Calculated properties

Rb2Pu(PO4)2 in P-3 was studied in HSE, where its computed least direct gap equals 3.32 eV.
Zr6TiZn5 in Cmmm was studied in r²SCAN, where its states at the Fermi level equals 0.59 per eV per atom.
Within r²SCAN, Sr3Ga2 in C2/c is found to have a reflectance (450 nm) of 46 %, a reflectance (550 nm) of 53 %, a reflectance (633 nm) of 56 % and a reflectance (650 nm) of 57 %.
La6SiSe2S3 in C2/m was studied in r2SCAN+rVV10, where its bulk modulus equals 77 GPa.
Electrons in Sr3Mo2N6 in Imm2 was studied in r2SCAN + spin-orbit coupling, where its Seebeck coefficient at 300 K (doping 1e+18 per cm³) equals -520 μV/K, its Seebeck coefficient at 300 K (doping 1e+19 per cm³) equals -322 μV/K, its Seebeck coefficient at 300 K (doping 1e+20 per cm³) equals -131 μV/K and its Seebeck coefficient at 300 K (doping 1e+21 per cm³) equals -40 μV/K.
half-Heusler ErNiSb in F-43m was studied in r²SCAN, where its mean Bader basin volume (Er) equals 15.8 Å³, its mean Bader basin volume (Ni) equals 16.4 Å³ and its mean Bader basin volume (Sb) equals 29.4 Å³.
B2 YRh was studied in r²SCAN, where its energy of formation equals -0.87 eV/atom. When it is measured, the formation enthalpy is -152.2 kJ/mol, or -0.7887 eV/atom (powder, direct synthesis calorimetry at 1473 K).
Mg4ScAg5 in P4/mmm was studied in GGA-PBEsol, where its reflectance at 589 nm equals 68.17 %, its refractive index at 589 nm equals 1.851, its extinction coefficient at 589 nm equals 3.889, its refractive index at 193 nm equals 0.827 and its extinction coefficient at 193 nm equals 1.505.